Within r2SCAN+rVV10 with HSE06 band edges, a Xe (100)/BeO₂H₂ (011) stack is found to have a valence offset (film less substrate) of -0.0362 eV and a conduction offset (film less substrate) of -0.670 eV. Within r2SCAN+rVV10, monoclinic Mn₂HTeBr (C2) is found to have a magnetic moment of 0.0 μB per atom. Within vdW-DF-cx, Ba2CoGa (R3m) is found to have a density of states within about 0.2 eV of the Fermi level of 1.034 states/eV per atom. Within r2SCAN+rVV10, monoclinic Tl₂TbBiS₄ (thallium terbium bismuth sulfide) (P2/m) is found to have a volume of 26 Å³ per atom. Within DFT-r2SCAN, orthorhombic Mg₂CdSe₂Te (Cmc2₁) (-2% uniaxial strain along [100]) is found to have a longest distance from Mg to its first shell of neighbours of 2.780 Å and a mean transverse strain of 0.663 %. tetragonal Sc-Hf-Rh compound Sc₄HfRh₅ (P4/mmm) was studied in DFT-r2SCAN, where its formation energy equals -1.0 eV per atom. Within AM05, orthorhombic Nb-W-Pt compound Nb₂WPt (Immm) is found to have a calculated band gap of 0.0 eV. Within DFT-r2SCAN, tetragonal Hf-Zr-Ga compound HfZr₄Ga (P4/mmm) (remark: doubtful) is found to have a Drude plasma energy (along c) of 2.849 eV. Hf3ZrN4 (R-3m) was studied in anisotropic Eliashberg theory in r2SCAN, where its superconducting temperature by anisotropic Eliashberg theory in r2SCAN equals 12.8 K. monoclinic Mo-Co-Pt compound MoCoPt₆ (C2/m) was studied in DFT-r2SCAN, where its site moments (Mo) equals -0.16 μB and its site moments (Co) equals 2.26 μB. Within r2SCAN+rVV10 with HSE06 band edges, a Li₂ZrF₆ (10-10)/AlF₃ (01-12) stack is found to have a valence offset (film less substrate) of 0.0931 eV and a conduction offset (film less substrate) of -1.67 eV. Within DFT-r2SCAN, monoclinic LiAc₂RuO₆ (lithium actinium ruthenium oxide) (C2/m) is found to have an electron density of states mass of 1.9 m_e, an effective density of conduction states at 300 K of 6.5e+19 per cm³, a distance to the next conduction band of its spin of 0.31 eV, a hole mass of 4.0 m_e, a hole density of states mass of 5.2 m_e and an effective density of valence states at 300 K of 3e+20 per cm³. Within DFT-HSE06, tetragonal BeCdGe₂As₄ (I-4) (-1% uniaxial strain along [001]) (remark: without LO-TO splitting) is found to have a highest zone-center phonon of 481 cm⁻¹. orthorhombic GeB₄O₇ (Pmn2₁) was studied in DFT-r2SCAN, where its isochoric specific heat at 298 K equals 0.670 J/(g K). Within DFT-PBEsol, rhombohedral V₂Ta₃Nb₂C₇ (vanadium tantalum niobium carbide) (R3m) (+1.6% uniaxial strain along [0001]) is found to have a density of states within about 0.4 eV of the Fermi level of 0.403 states/eV per atom, an energy relative to the unstrained cell of 3.627 meV/atom and a uniaxial stress, positive in tension of 6.947 GPa. Within DFT-r2SCAN, Ta4Si (Fmmm) is found to have a formation energy of -0.3 eV per atom. In vacancy in AgZn2InS4 (I-42m) (in the growth that favours it most) was studied in r2SCAN with HSE06 band edges (remark: further charges may be stable), where its formation energy with Fermi level at valence band top (charge -3) equals 6.74 eV. hexagonal TiTa₂W₂B₄C₃ (P-6m2) was studied in DFT-r2SCAN, where its volume equals 10 Å³ per atom. cubic Ti-V-Mo compound Ti₂VMo (Fm-3m) was studied in DFT-r2SCAN, where its unscreened plasma energy of free electrons equals 5.29 eV, its lowest plasmon equals 9.94 eV, its sunlight absorbed by an opaque piece equals 39 %, its daylight through a 10 nm film equals 22 % and its mean interband ε2 from 800 to 2500 nm equals 37. Within DFT-r2SCAN, orthorhombic LaO(O₂) (Cmcm) is found to have a shear modulus of 37.8 GPa, a Young's modulus of 101 GPa, a Poisson ratio of 0.33, a density of 5.76 g/cm³, a hydrostatic bulk modulus of 92.9 GPa and a universal anisotropy index of 2.7. Within DFT-HSE06, orthorhombic MgV₂O₆ (magnesium metavanadate) (Amm2) is found to have a calculated least direct gap of 3.69 eV and a calculated band gap with spin-orbit coupling of 3.66 eV. trigonal BaAl₂Ti₂O₈ (barium aluminum titanium oxide) (P-3) was studied in DFT-HSE06, where its calculated least direct gap equals 6.59 eV and its calculated band gap with spin-orbit coupling equals 6.57 eV. agricolaite (K₄UO₂(CO₃)₃) was studied in DFT-r2SCAN, where its shear modulus equals 15.7 GPa, its Young's modulus equals 40.5 GPa, its Poisson ratio equals 0.29, its density equals 3.51 g/cm³, its hydrostatic bulk modulus equals 31.7 GPa and its universal anisotropy index equals 0.60. As measured, it has a density of 3.531 g/cm³ (agricolaite, calculated from X-ray cell, X-ray density). Within G₀W₀@HSE06, Li2O (Fm-3m) (on the r2SCAN structure) is found to have a calculated band gap of 8.6 eV. In the lab, it shows an optical gap of 6.6 eV (optical absorption). Antisite Zn on the Ga sublattice in triclinic AgZn₃GaS₅ (silver zinc gallium sulfide) (P1) (site 1a at 0.01 0.19 0.6, in the growth that favours it most) was studied in r2SCAN with HSE06 band edges (remark: further charges may be stable), where its formation energy with Fermi level in mid gap equals -0.08 eV. rhombohedral Mg₂Cd₃SeTe₄ (R3m) (+2.4% biaxial strain in the (10-10) plane) was studied in DFT-PBEsol, where its lowest optical phonon at the zone centre (negative if imaginary) equals 21.09 cm⁻¹. Holes in tetragonal MgInGaSe₄ (magnesium indium gallium selenide) (I-4) was studied in HSE06 + SOC, where its highest power factor over relaxation time (300 K) equals 11 ×10¹⁰ W/(m K² s), its highest power factor over relaxation time (600 K) equals 28 ×10¹⁰ W/(m K² s) and its highest power factor over relaxation time (900 K) equals 41 ×10¹⁰ W/(m K² s). orthorhombic Ba₂AuAs (barium gold arsenide) (Immm) was studied in PET-OMat-S+D3(BJ) (machine-learned potential), where its bulk modulus equals 38 GPa. Within r2SCAN shifted to the HSE06 gap, orthorhombic Li₃AsSe₄ (Pmn2₁) is found to have a refractive index at long wavelengths of 2.26, an electronic permittivity of 5.12, a refractive index at 589 nm of 2.45, a birefringence at long wavelengths of 0.036, a birefringence at 589 nm of 0.057 and an onset of direct absorption at 1 per μm of 2.67 eV. D024 HfPd3 (P63/mmc) was studied in DFT-r2SCAN, where its shear modulus equals 90 GPa and its Young's modulus equals 235 GPa. Within phonons alone in r2SCAN, at 300 K, orthorhombic CoNi₂Si₆ (cobalt nickel silicide) (Immm) (spin-orbit: if heavy) is found to have a phonon-limited resistivity at 300 K in r2SCAN, with any correction for spin-orbit coupling of 5.90 μΩ cm and a mean free path of electrons at 300 K in r2SCAN, with any correction for spin-orbit coupling of 33.1 nm. orthorhombic Ni₅Ge (nickel germanide) (Cmme) was studied in DFT-r2SCAN, where its elastic constant (C44) equals 115 GPa, its elastic constant (C55) equals 54.7 GPa and its elastic constant (C66) equals 120 GPa.